Computed values

Task: estimate the DFT-LDA result for trigonal YAlN2 (#156).
Answer: hole eff. mass (directional harmonic avg.) 1.869 m_0

Task: estimate the DFT (PBEsol) result for orthorhombic BaBr2 (#62) (at the lattice parameters of BaCl2) (remark: doubtful).
Answer: hole eff. mass (directional harmonic avg.) 0.827 m_0

Task: estimate the GLLB-SC result for tetragonal ordered Sn0.5Si0.5O2 (#82) (remark: doubtful).
Answer: hole eff. mass (directional harmonic avg.) 5.134 m_0

Task: estimate the GLLB-SC result for orthorhombic SnO (#36) (at p = 6 GPa).
Answer: hole eff. mass (directional harmonic avg.) 0.919 m_0

Task: estimate the r²SCAN+D3(BJ) result for K2NaAsCl6 (Fm-3m) (at 4 GPa).
Answer: hole eff. mass (directional harmonic avg.) 1.987 m_0

Task: estimate the GFN1-xTB (tight binding) result for monoclinic ordered Mo0.5W0.5S2 (#12) (biaxial ε∥ = +1%, (100) plane).
Answer: hole eff. mass (directional harmonic avg.) 0.989 m_0

Q: What does PW91 give for tetragonal GaAl2SbAs2 (#119)?
A: The hole eff. mass (directional harmonic avg.) is 0.152 m_0.

Q: What does PBEsol+D3 give for B3 AlAs (uniaxial strain ε = -2.4% along [110])?
A: The hole eff. mass (directional harmonic avg.) is 0.236 m_0.

Task: estimate the DFT (PBEsol) result for B3 BeTe (uniaxial strain ε = -1% along [111]).
Answer: hole eff. mass (directional harmonic avg.) 0.276 m_0, VRH shear modulus G 41.67 GPa, VRH-averaged elastic modulus E 102.3 GPa, strain energy Es 0.923 meV atom⁻¹ and uniaxial stress (+ tensile, − compressive) -1.203 GPa

Q: What does DFT (PBEsol) give for rock-salt BaTe (Fm-3m) (+1% biaxial strain in the (110) plane)?
A: The hole eff. mass (directional harmonic avg.) is 0.367 m_0, the VRH shear modulus G is 17.47 GPa, the VRH-averaged elastic modulus E is 43.99 GPa, the strain energy Es is 1.409 meV atom⁻¹ and the ⟨σ∥⟩ (tension positive) is 0.576 GPa.

Q: What does r2SCAN meta-GGA give for cubic K2BiNbO6 (#225) (remark: doubtful)?
A: The hole eff. mass (directional harmonic avg.) is 1.446 m_0.

Task: estimate the PBE+D3(BJ) result for zinc-blende AlSb (ε = +2.25% along [111], all other strain components zero).
Answer: hole eff. mass (directional harmonic avg.) 0.174 m_0
As measured, unstrained AlSb (F-43m) has a hole mass of 0.4 m_e (mean value).

Q: What does DFT (PBEsol) give for HT-LiCoO2?
A: The hole eff. mass (directional harmonic avg.) is 3.769 m_0, the VRH shear modulus G is 92.12 GPa, the VRH-averaged elastic modulus E is 232.0 GPa, the elastic stiffness constant C11 is 370.1 GPa, the elastic stiffness constant C12 is 113.9 GPa and the elastic stiffness constant C13 is 76.25 GPa.
In the lab, it shows a shear modulus of 80 GPa (pulse-echo ultrasound) and a Young's modulus of 191 GPa (nanoindentation).

Q: What does DFT (PBEsol) give for cubic Hf3ZrNi4Sn4 (#215)?
A: The hole eff. mass (directional harmonic avg.) is 0.570 m_0, the VRH shear modulus G is 83.12 GPa, the VRH-averaged elastic modulus E is 208.0 GPa, the highest zone-center phonon frequency of the computed cell is 240.0 cm-1, the ΔH_mix relative to HfNiSn (F-43m) and ZrNiSn (F-43m) is 0.219 meV atom⁻¹ and the ν_VRH is 0.251.

Task: estimate the DFT (PBEsol) result for tetragonal InGaAl2N4 (#82) (remark: doubtful).
Answer: hole eff. mass (directional harmonic avg.) 0.507 m_0

Task: estimate the DFT-LDA result for YScAl2N4 (Pmm2) (-4.5% uniaxial strain along [100], other dimensions held).
Answer: hole eff. mass (directional harmonic avg.) 0.421 m_0, strain energy Es 35.33 meV atom⁻¹ and uniaxial stress (+ tensile, − compressive) -25.02 GPa